DFT results

r2SCAN predicts that tetragonal Ba$_2$MgAl$_3$Sn$_4$ (P$\bar{4}$m2) has a V$_{zz}$(Ba) of 1.25 ×10²¹ V/m², a Ba quadrupolar asymmetry parameter η$_Q$ of 0.53, an absolute value of the nuclear quadrupole coupling constant of barium of 7.16 MHz, a Ba NQR frequency ν$_{NQR}$ (highest line) of 3.74 MHz, a V$_{zz}$(Mg) of -0.19 ×10²¹ V/m² and a Mg quadrupolar asymmetry parameter η$_Q$ of 0.00. r2SCAN predicts that tetragonal BaCu$_2$V$_2$O$_8$ (I$\bar{4}$2d) has a root-mean-square displacement of oxygen along the c axis at 298 K of 0.093 Å and a root-mean-square displacement of oxygen perpendicular to the c axis at 298 K of 0.101 Å. the study of a defect (r2SCAN+rVV10, against HSE06's band edges) predicts that P on S's site in Mg2CdSeS2 (Cmc21) has a ΔH$_f$ of the defect at E$_F$ = E$_{VBM}$ + E$_g$/2 in its most favorable growth limit of 1.50 eV. r2SCAN predicts that cubic ScMgPd$_2$ (Fm$\bar{3}$m) has a plasma frequency ω$_p$ of 6.72 eV, a Fermi-surface rms average of v$_F$ of 7.13 ×10⁵ m/s and a ρ$_0$ × λ of 8.16 ×10⁻¹⁶ Ω m². r2SCAN gives orthorhombic Ag$_3$GeF$_8$ (C222) a plasma frequency ω$_p$ of 0.64 eV, a Fermi-surface rms average of v$_F$ of 0.76 ×10⁵ m/s, a ρ$_0$ × λ of 111 ×10⁻¹⁶ Ω m², a minimum plasma frequency of 0.21 eV, a largest principal plasma frequency of 0.87 eV and a ρλ product along the best axis of 74.6 ×10⁻¹⁶ Ω m². r2SCAN+U gives MnSeO3 (Pnma) an elastic stiffness C44 of 63.4 GPa, an elastic stiffness C55 of 42.5 GPa and an elastic stiffness C66 of 37.3 GPa. HSE06 predicts that the (110) facet of triclinic C$_9$H$_7$BrCuN$_3$O$_2$ (P$\bar{1}$) (top layer CuH, then H, from the bulk band edges) has an E$_{vac}$ − E$_{VBM}$ of 5.45 eV. r2SCAN shifted to the HSE06 gap gives Sr3BiRhO6 (R-3c) a lowest photon energy with direct absorption coefficient α$_{dir}$ ≥ 1 μm⁻¹ of 3.12 eV, a calculated energy difference ΔE (absorption onset minus band gap) of 0.08 eV, a lowest photon energy with direct absorption coefficient α$_{dir}$ ≥ 10 μm⁻¹ of 3.32 eV, a direct optical absorption coefficient α at λ = 589 nm of 0.00 per μm and a limiting efficiency of a 0.5-micrometre-thick solar cell based on the direct absorption spectrum of 3.2 %. r2SCAN predicts that triclinic BaCuP$_2$O$_7$ (P$\bar{1}$) has a Ba-projected ⟨ω$_{ph}$⟩ of 97 1/cm, a Cu-projected ⟨ω$_{ph}$⟩ of 203 1/cm, a P-projected ⟨ω$_{ph}$⟩ of 634 1/cm and an O-projected ⟨ω$_{ph}$⟩ of 511 1/cm. LDA predicts that tephroite (dimanganese silicate) has a bulk modulus K of 136 GPa. When it is measured, the bulk modulus is 128.8 GPa (ultrasonic resonance). r2SCAN gives a self-localized electron in rhombohedral La$_6$WO$_{12}$ (R$\bar{3}$) an E$_{ST}$ of 0.84 eV, a depth of the level below the bottom of the conduction band of 1.84 eV and a structural distortion energy ΔE$_{dist}$ of 1.00 eV. r2SCAN+rVV10 gives Ba8Bi5Se (I-4) (remark: metallic, and in good metals electrons carry most of the heat) a Pugh's ratio B/G of 1.88, a longitudinal sound velocity of 2.75 km s⁻¹, a shear sound velocity of 1.54 km s⁻¹, an average sound speed v$_{avg}$ of 1.71 km s⁻¹, a θ$_D$ of 147 K and a minimum lattice thermal conductivity κ$_{min}$ of 0.27 W/m·K. HSE06 gives monoclinic hafnium germanate (HfGeO$_4$) (C2/m) a calculated minimum direct band gap of 5.738 eV. r2SCAN+rVV10 predicts that tetragonal AgGaS$_2$(101) grown on tetragonal ZnSnP$_2$(100) has a work of separation of 0.69 J/m², a d$_{min}$ (film–substrate) of 2.12 Å and a dipole potential step across the interface of 0.29 eV. r2SCAN with HSE06 band edges gives Co substituting for Zr in wurtsalt ZnZrN$_2$ (in equilibrium with the phases into which the crystal would decompose) a formation energy (charge -3, Fermi level at VBM) of 8.92 eV. HSE06 predicts that tetragonal Ba$_2$TlSbO$_6$ (I4/m) has a calculated minimum direct band gap of 1.655 eV. r2SCAN with HSE06 band edges predicts that W substituting for Si in 4H-carborundum (P6$_3$mc) (site 2a at 0 0 0) has a charge-state transition level (0/+) referenced to the VBM of 1.80 eV and a charge-state transition level (0/+) under the CBM of 1.34 eV. In the lab, SiC (4H, P63mc) shows a defect level below the conduction band of 1.45 eV (for W, deep donor (+/0), approximate optical photoionization threshold, photo-induced absorption threshold). r2SCAN+rVV10 with HSE06 band edges predicts that a Bi vacancy in trigonal CaMg$_2$Bi$_2$ (P$\bar{3}$m1) has a charge-state transition level (0/+) referenced to the VBM of 0.74 eV, a charge-state transition level (0/+) under the CBM of 0.38 eV, a charge-state transition level (-/0) referenced to the VBM of 1.10 eV and a charge-state transition level (-/0) under the CBM of 0.02 eV. r2SCAN+rVV10 predicts that TlHBr (Immm) has a V$_{zz}$(Tl) of -3.25 ×10²¹ V/m², a Tl quadrupolar asymmetry parameter η$_Q$ of 0.46, a V$_{zz}$(H) of 3.10 ×10²¹ V/m², a H quadrupolar asymmetry parameter η$_Q$ of 0.02, an absolute value of the nuclear quadrupole coupling constant of hydrogen of 0.215 MHz and a H NQR frequency ν$_{NQR}$ (highest line) of 0.162 MHz. r2SCAN+rVV10 gives tetragonal Tl$_4$PbSe$_3$ (I4/mcm) a bulk modulus K of 39 GPa. r2SCAN gives triclinic Y$_4$AuAsSe$_2$ (P$\bar{1}$) a density of states N(E) averaged over approximately E$_F$ ± 0.4 eV of 0.521 states/eV per atom and an E − E(P2/m ordering) of -5.818 meV/atom. r2SCAN predicts that monoclinic Sr$_2$CuP$_2$ (C2/m) has an atomic volume of 23.0 Å^3/atom. r2SCAN+rVV10 with HSE06 band edges gives the cubic AlAs(110)/cubic MgSe(100) heterointerface a band offset VBM(AlAs) − VBM(MgSe) of 1.41 eV and a band offset CBM(AlAs) − CBM(MgSe) of 0.851 eV. r2SCAN predicts that tetragonal ordered Ti$_3$Al$_{0.5}$In$_{0.5}$N (P4/mmm) has a formation enthalpy of -1.03 eV atom⁻¹. r2SCAN gives LaYMg14 (P-6m2) a Re ε$_r$ at 633 nm wavelength of -20 and an imaginary part of the dielectric constant at a wavelength of 633 nm of 15. EAM (force field) predicts that cubic Pd$_7$Pb (Fm$\bar{3}$m) (on the lattice of Ag7Pb) has a speed of sound (longitudinal, polycrystalline) of 2.852 km s⁻¹, a v$_t$ (polycrystal) of 1.230 km s⁻¹ and a Debye temperature Θ$_D$ from the average sound velocity of 155.8 K. PBEsol predicts that tetragonal AgNi$_2$VS$_4$ (P$\bar{4}$2m) has a net magnetic moment μ of 0.20 Bohr magnetons per atom. HSE06 gives N on O's site next to a vacancy of O in Cu2O (Pn-3m) (remark: at or just beyond a band edge in HSE06) a charge-state transition level (0/+) referenced to the VBM of -0.05 eV and a charge-state transition level (0/+) under the CBM of 2.09 eV. r2SCAN+rVV10 gives triclinic C$_{18}$H$_2$BrClF$_{10}$ (P$\bar{1}$) an absolute value of the nuclear quadrupole coupling constant of chlorine of 72.2 MHz and a Cl NQR frequency ν$_{NQR}$ (highest line) of 36.2 MHz. r2SCAN gives Ba2In2Sn3 (C2/m) an atomic volume of 32.5 Å^3/atom. r2SCAN predicts that rhombohedral Sc$_3$Mn$_2$Co$_7$ (R$\bar{3}$m) (remark: metallic, and in good metals electrons carry most of the heat) has a Pugh's ratio B/G of 3.42, a longitudinal sound velocity of 5.36 km s⁻¹, a shear sound velocity of 2.46 km s⁻¹, an average sound speed v$_{avg}$ of 2.77 km s⁻¹, a θ$_D$ of 344 K and a minimum lattice thermal conductivity κ$_{min}$ of 0.99 W/m·K. r2SCAN+rVV10 gives tetragonal La$_5$SnSb$_4$ (I4/m) a 5d-projected electron count per La site in the occupied bands of 2.0, a 4f-projected electron count per La site in the occupied bands of 0.1, an E$_F$-referenced center of mass of the occupied La 4f partial DOS of -0.97 eV, a 5s-projected electron count per Sn site in the occupied bands of 1.5, an E$_F$-referenced center of mass of the occupied Sn 5s partial DOS of -6.29 eV and a 5p-projected electron count per Sn site in the occupied bands of 3.0.